Calculated properties

We ran r²SCAN+DMFT at 600 K with a fixed double counting, paramagnetic on TlNi2S2 (I4/mmm) (double counting: fixed, bands: r2scan, kelvin: 600) and found that its energy gap from paramagnetic DMFT is 0.0 eV, its DMFT mass renormalization is 1.43, its coefficient of the T-linear electronic heat capacity per formula unit in DMFT is 12.7 mJ/(mol K²), its maximum persistent local magnetic moment along one axis in the paramagnetic state (DMFT) is 0.14 μ_B and its highest DMFT-calculated instantaneous local moment along the quantization axis is 1.04 μ_B. As measured, TlNi2S2 (I4/mmm) has a band gap of 0 eV (a metal, no gap) and a Sommerfeld coefficient of 30.55 mJ/(mol K²) (below 6 K, from the heat capacity, on a single crystal).
When layered perovskite Sr2RuO4 (u: 3.8, double counting: following, bands: pbesol, kelvin: 600) is calculated with PBEsol+DMFT at 600 K with U = 3.8 eV, paramagnetic, the energy gap from paramagnetic DMFT is 0.0 eV, the DMFT mass renormalization is 2.00, the coefficient of the T-linear electronic heat capacity per formula unit in DMFT is 19.4 mJ/(mol K²), the maximum persistent local magnetic moment along one axis in the paramagnetic state (DMFT) is 0.95 μ_B and the highest DMFT-calculated instantaneous local moment along the quantization axis is 1.766 μ_B. In experiments on Sr2RuO4 (I4/mmm), the Sommerfeld coefficient is 38.22 mJ/(mol K²) (from 1.5 to 7 K, from the heat capacity, on a single crystal).
When chromium boride (CrB2) (R-3m, no. 166) (double counting: fixed, bands: pbesol, kelvin: 600) is calculated with PBEsol+DMFT at 600 K with a fixed double counting, paramagnetic, the energy gap from paramagnetic DMFT is 0.0 eV, the DMFT mass renormalization is 1.27, the coefficient of the T-linear electronic heat capacity per formula unit in DMFT is 3.7 mJ/(mol K²), the maximum persistent local magnetic moment along one axis in the paramagnetic state (DMFT) is 0.18 μ_B and the highest DMFT-calculated instantaneous local moment along the quantization axis is 1.88 μ_B. Measurements on CrB2 (P6/mmm) find a band gap of 0 eV (a metal, no gap) and a Sommerfeld coefficient of 13.59 mJ/(mol K²).
We ran r²SCAN+DMFT at 600 K with a fixed double counting, paramagnetic on cobalt silicide (CoSi) (P21/c, no. 14) (double counting: fixed, bands: r2scan, kelvin: 600) and found that its energy gap from paramagnetic DMFT is 0.0 eV, its DMFT mass renormalization is 1.23, its coefficient of the T-linear electronic heat capacity per formula unit in DMFT is 0.6 mJ/(mol K²), its maximum persistent local magnetic moment along one axis in the paramagnetic state (DMFT) is 0.07 μ_B and its highest DMFT-calculated instantaneous local moment along the quantization axis is 1.28 μ_B. When CoSi (P213) is measured, the Sommerfeld coefficient is 1.3 mJ/(mol K²).
We ran PBEsol+DMFT at 600 K with a fixed double counting, paramagnetic on ε-NbN (P63/mmc) and found that its energy gap from paramagnetic DMFT is 0.0 eV, its DMFT mass renormalization is 1.14, its coefficient of the T-linear electronic heat capacity per formula unit in DMFT is 3.9 mJ/(mol K²), its highest DMFT-calculated instantaneous local moment along the quantization axis is 1.60 μ_B and its maximum persistent local magnetic moment along one axis in the paramagnetic state (DMFT) is 0.14 μ_B. Experiment gives NbN (phase not stated) a band gap of 0 eV (a metal, no gap) and a Sommerfeld coefficient of 2.6 mJ/(mol K²) (low-temperature specific heat).
When cubic SrRuO3 (double counting: following, bands: pbesol, kelvin: 600) is calculated with PBEsol+DMFT at 600 K with no U on the anions, paramagnetic, the energy gap from paramagnetic DMFT is 0.0 eV, the DMFT mass renormalization is 1.38, the coefficient of the T-linear electronic heat capacity per formula unit in DMFT is 22.0 mJ/(mol K²), the maximum persistent local magnetic moment along one axis in the paramagnetic state (DMFT) is 0.50 μ_B and the highest DMFT-calculated instantaneous local moment along the quantization axis is 1.53 μ_B. Experimentally, SrRuO3 (Pnma) has a Sommerfeld coefficient of 33 mJ/(mol K²). Experimentally, SrRuO3 (phase not stated) has a band gap of 0 eV (metallic, no gap).
When Cr2GeC (P63/mmc, no. 194) (double counting: fixed, bands: pbesol, kelvin: 600) is calculated with PBEsol+DMFT at 600 K with a fixed double counting, paramagnetic, the energy gap from paramagnetic DMFT is 0.0 eV, the DMFT mass renormalization is 1.39, the coefficient of the T-linear electronic heat capacity per formula unit in DMFT is 11.1 mJ/(mol K²), the maximum persistent local magnetic moment along one axis in the paramagnetic state (DMFT) is 0.43 μ_B and the highest DMFT-calculated instantaneous local moment along the quantization axis is 1.97 μ_B. Experiment gives Cr2GeC (Cr2AlC type, P63/mmc) a band gap of 0 eV (a metal, no gap) and a Sommerfeld coefficient of 26.12 mJ/(mol K²) (specific heat).
When C15 NbCo2 (Fd-3m) is calculated with r²SCAN+DMFT at 600 K with a fixed double counting, paramagnetic, the energy gap from paramagnetic DMFT is 0.0 eV, the DMFT mass renormalization is 1.34, the coefficient of the T-linear electronic heat capacity per formula unit in DMFT is 13.0 mJ/(mol K²), the highest DMFT-calculated instantaneous local moment along the quantization axis is 1.74 μ_B and the maximum persistent local magnetic moment along one axis in the paramagnetic state (DMFT) is 0.20 μ_B. Measurements on it find a band gap of 0 eV (MgCu2 type, a metal, no gap) and a Sommerfeld coefficient of 18.9 mJ/(mol K²) (MgCu2 type).
We ran r²SCAN+DMFT at 600 K with a fixed double counting, paramagnetic on Ti2AlC MAX phase (P63/mmc) and found that its energy gap from paramagnetic DMFT is 0.0 eV, its DMFT mass renormalization is 1.11, its coefficient of the T-linear electronic heat capacity per formula unit in DMFT is 3.1 mJ/(mol K²), its highest DMFT-calculated instantaneous local moment along the quantization axis is 1.54 μ_B and its maximum persistent local magnetic moment along one axis in the paramagnetic state (DMFT) is 0.07 μ_B. In the lab, Ti2AlC (P63/mmc) shows a band gap of 0 eV (MAX phase, a metal, no gap) and a Sommerfeld coefficient of 4.6 mJ/(mol K²) (MAX phase, low-temperature heat capacity).
When AuBe5-type ZrNi5 is calculated with PBEsol+DMFT at 600 K with a fixed double counting, paramagnetic, the energy gap from paramagnetic DMFT is 0.0 eV, the DMFT mass renormalization is 1.74, the coefficient of the T-linear electronic heat capacity per formula unit in DMFT is 32.1 mJ/(mol K²), the highest DMFT-calculated instantaneous local moment along the quantization axis is 1.03 μ_B and the maximum persistent local magnetic moment along one axis in the paramagnetic state (DMFT) is 0.36 μ_B. Experiment gives ZrNi5 (F-43m) a band gap of 0 eV (AuBe5 type, a metal, no gap) and a Sommerfeld coefficient of 34.5 mJ/(mol K²) (AuBe5 type).
We ran PBEsol+DMFT at 600 K with a fixed double counting, paramagnetic on WC-type MoC and found that its energy gap from paramagnetic DMFT is 0.0 eV, its DMFT mass renormalization is 1.07, its coefficient of the T-linear electronic heat capacity per formula unit in DMFT is 1.0 mJ/(mol K²), its highest DMFT-calculated instantaneous local moment along the quantization axis is 1.71 μ_B and its maximum persistent local magnetic moment along one axis in the paramagnetic state (DMFT) is 0.07 μ_B. Experiment gives MoC (NaCl type, Fm-3m) a band gap of 0 eV (a metal, no gap). Experiment gives MoC (phase not stated) a Sommerfeld coefficient of 4.4 mJ/(mol K²) (nearly stoichiometric, composition closest to 1:1).
When the Ti-Rh compound TiRh (P4/mmm, no. 123) is calculated with PBEsol+DMFT at 600 K with a fixed double counting, paramagnetic, the energy gap from paramagnetic DMFT is 0.0 eV, the DMFT mass renormalization is 1.21, the coefficient of the T-linear electronic heat capacity per formula unit in DMFT is 7.8 mJ/(mol K²), the equal-time local moment from DMFT is 1.59 μ_B and the long-lived local magnetic moment (DMFT) is 0.21 μ_B. Experimentally, TiRh (phase not stated) has a band gap of 0 eV (a metal, no gap) and a Sommerfeld coefficient of 4.92 mJ/(mol K²) (low-temperature specific heat).